Computed values

According to r2SCAN+rVV10, Ba2CaUS6 (P21/c, No. 14) has a volume of 27.2 Å³ per atom. According to N12, BaPb2V6O18 (C2, No. 5) has a volume of 15.2 Å³ per atom. At the HSEsol level, Sr2LaHfO6 (C2/m, No. 12) shows a volume of 15.2 Å³ per atom. According to r2SCANh, huntite-type yttrium gallium borate has a volume of 9.5 Å³ per atom. At the rev-vdW-DF2 level, SrGe2P2 (R-3m, No. 166) (-1.5% [0001] uniaxial strain) shows a volume of 22.0 Å³ per atom. At the r2SCAN+U level, Na4CoO3 (Cc) shows a volume of 14.5 Å³ per atom. In the lab, it shows a volume of 14.67 Å³/atom (diffraction). At the r²SCAN level, MnCu5In2 (P4/mmm, No. 123) shows a volume of 14.3 Å³ per atom. At the GGA-PBEsol level, BaAl2Se2Te2 (Cccm, No. 66) (-2% [100] uniaxial strain) shows a volume of 31.0 Å³ per atom.